Simulation summary

Calculations on Ag3KS4Zr in P-43m, #215 with r²SCAN+rVV10 yield a distance between the nearest zirconium and sulfur atoms of 2.41 angstrom, a distance between the nearest silver and sulfur atoms of 2.61 angstrom and a distance between the nearest potassium and sulfur atoms of 2.98 angstrom.

With r²SCAN with HSE06 band edges, we obtain for substitutional zirconium on the scandium site in CaO4Sc2 in Fd-3m, #227 (remark: further charges may be stable) a number of unpaired electrons (q = +1) of 0.00 and a number of unpaired electrons (q = 0) of 1.

Calculations on Li2TaBiO6 in R3 with M06-HF yield a calculated band gap of 9.30 eV.

Calculations on SrPdZn in P-6m2 with r2SCAN yield an electric field gradient Vzz at Sr of -3.19 ×10²¹ V/m², an asymmetry parameter of the electric field gradient at Sr of 0.00, a Sr quadrupolar coupling magnitude of 23.5 MHz, a highest ν_NQR(Sr) of 3.92 MHz, an electric field gradient Vzz at Pd of 4.41 ×10²¹ V/m² and an asymmetry parameter of the electric field gradient at Pd of 0.00.

With MACE-MPA-0 (machine-learned potential), we obtain for AlAuPt2 in P4/mmm, #123 an elastic stiffness constant C44 of 78.85 GPa, an isotropic Poisson ratio (VRH) of 0.354, a vL (polycrystal) of 4.204 km/s, a polycrystalline shear wave velocity of 1.996 km/s and a θD from elastic constants of 267.6 K.

With r²SCAN shifted to the HSE06 gap, we obtain for BaK2O8S2 in R-3m, #166 an absorption threshold for vertical transitions at α = 1 μm⁻¹ of 8.22 eV, a calculated optical absorption onset relative to Eg of 0.42 eV, an absorption threshold for vertical transitions at α = 10 μm⁻¹ of 8.78 eV, a direct-transition absorption coefficient α(589 nm) of 0.00 per μm and an ideal solar cell efficiency η (thickness L = 0.5 μm, direct absorption) of 0.0 %.

With r²SCAN+rVV10, we obtain for InPaSe3 in Cmcm, #63 a convex hull distance ΔE_hull of 96 meV atom⁻¹, a cohesive energy of 4.67 eV per atom, a ρ_calc of 6.51 g/cm^3 and a ΔEf with SOC of -1.160 eV per atom.

Calculations on AsCa2Pt6 in C2/m, #12 with r2SCAN yield a CIE 1976 lightness of 79, an a* (CIELAB colour) of 4, a b* value of 4 and a colour coordinate C* (CIELAB) of 5.

With r²SCAN+rVV10, we obtain for HoRh(100) on cubic tantalum nitride (100) a work of separation W_sep of 2.94 J/m2, a shortest nearest-neighbour distance across the interface of 2.13 angstrom and a work function of HoRh minus that of TaN of 1.01 eV.

With SevenNet-l3i5 (machine-learned potential), we obtain for MoN6Zr5 in P-6m2, #187 an elastic stiffness constant C44 of 111.9 GPa, an isotropic Poisson ratio (VRH) of 0.315, a vL (polycrystal) of 7.582 km/s, a polycrystalline shear wave velocity of 3.940 km/s and a θD from elastic constants of 574.9 K.

Calculations on Ca2NbO6W in P2_1/c, #14 with HSE06 yield a calculated band gap of 1.13 eV.

Calculations on Y2ZrInO in P4/mmm with r2SCAN yield an electric field gradient Vzz at Zr of -10.3 ×10²¹ V/m², an asymmetry parameter of the electric field gradient at Zr of 0.00, a Zr quadrupolar coupling magnitude of 43.8 MHz, a highest ν_NQR(Zr) of 13.1 MHz and an electric field gradient Vzz at In of -3.56 ×10²¹ V/m².

With r2SCAN, we obtain for ErLi3Sb2 in P-3m1, #164 a CIE 1976 lightness of 71, an a* (CIELAB colour) of 1, a b* value of 5 and a colour coordinate C* (CIELAB) of 5.

With r²SCAN+D3(BJ)-ATM, we obtain for trirutile MgO6Ta2 a calculated largest eigenvalue gap in the neighborhood of the Fermi level of 3.414 eV and a calculated energy separation between the highest filled and lowest empty states of 3.414 eV. In experiments on MgO6Ta2 (P42/mnm), the band gap is 4.28 eV (absorption edge in optical transmission).

With r2SCAN, we obtain for ZrCo4Rh in F-43m a density of states at the Fermi energy of 0.62 per eV per atom.

Calculations on Co2MnTi3(PO4)6 in P1 with r²SCAN+U yield a me* (2° from [111]) of 19 m₀.

With HSE06, we obtain for Tl2MnGeCl6 in R-3 a largest unsigned sphere-projected magnetic moment among manganese sites of 4.46 μB.

Calculations on AuIr3Y4 in P4/mmm, #123 with PBEsol yield a calculated band gap of 0.00 eV.

With HSE06, we obtain for Sb3Al2PAs4 in R3m a calculated band gap of 0.00 eV.

Calculations on MnO in I-4m2, #119 with HSE06 yield an average volume per atom of 13.1 Å^3/atom. As measured, MnO (Fm-3m) has a volume of 10.98 Å³/atom (diffraction).

Calculations on Cd5Sc4Zr in P4/mmm, #123 with PBEsol yield a B0 of 81 GPa.

Calculations on Ca2GeNi3 in P6_3/mmc, #194 with r2SCAN yield a distance between the nearest nickel and germanium atoms of 2.53 angstrom and a distance between the nearest calcium and nickel atoms of 2.96 angstrom.

Calculations on beta-Cl4Se with r²SCAN-L yield a lattice constant a of 16.634 angstrom, a unit-cell parameter b of 10.124 angstrom, a c-axis length of 14.966 angstrom and a β of 116.76 °.

With r²SCAN+rVV10, we obtain for K5IBr4 in I4/mmm a convex hull distance ΔE_hull of 11 meV atom⁻¹, a cohesive energy of 3.11 eV per atom, a ρ_calc of 2.90 g/cm^3 and a ΔEf with SOC of -1.906 eV per atom.

With HSE06+SOC, we obtain for holes in the valence band of K2Ni3S4 in Fddd, #70 an absolute Seebeck coefficient S(T = 600 K) at doping level N = 1e+18 cm⁻³ of 704 μV K⁻¹, an absolute Seebeck coefficient S(T = 600 K) at doping level N = 1e+19 cm⁻³ of 506 μV K⁻¹, an absolute Seebeck coefficient S(T = 600 K) at doping level N = 1e+20 cm⁻³ of 308 μV K⁻¹ and an absolute Seebeck coefficient S(T = 600 K) at doping level N = 1e+21 cm⁻³ of 115 μV K⁻¹.

Calculations on CB electrons in AlAs2KO7 in P-1, #2 with r²SCAN+SOC yield a largest ratio of power factor to scattering time at room temperature of 2.9 ×10¹⁰ W/(m K² s), a largest ratio of power factor to scattering time at 600 K of 8.0 ×10¹⁰ W/(m K² s) and a largest ratio of power factor to scattering time at 900 K of 14 ×10¹⁰ W/(m K² s).

Calculations on AlCo4Ti in F-43m, #216 with rev-vdW-DF2 yield a net spin moment of 0.34 μB/atom.

Calculations on CoGe4Pd in R-3m, #166 (-3% biaxial strain in the (0001) plane) with HSE06 (remark: doubtful) yield an E(ε) − E(0) of 19.50 meV atom⁻¹.

With HSE06, we obtain for C13H13N3O2 in P21 a calculated smallest direct gap of 2.81 eV and a calculated energy gap including spin-orbit interaction of 2.81 eV.

With HSE06, we obtain for BaSr(CO3)2 in C2/c a calculated smallest direct gap of 6.80 eV and a calculated energy gap including spin-orbit interaction of 6.66 eV.

With PBEsol, we obtain for AgCu3O2 in P2 a lowest optical phonon frequency at Γ (imaginary shown as negative) of 28.11 cm^-1.

Calculations on B24Ba3La in P4/mmm, #123 with r2SCAN yield a free-carrier plasma energy without interband screening of 2.79 eV, a minimum Drude plasma frequency over polarization directions of 1.68 eV, a lowest plasmon energy ħω_pl of 1.07 eV, a spectral width of the transmission window above the plasmon of 0.93 eV, an αs (opaque sample) of 69 % and a fraction of daylight transmitted by a 10-nm-thick film of 62 %.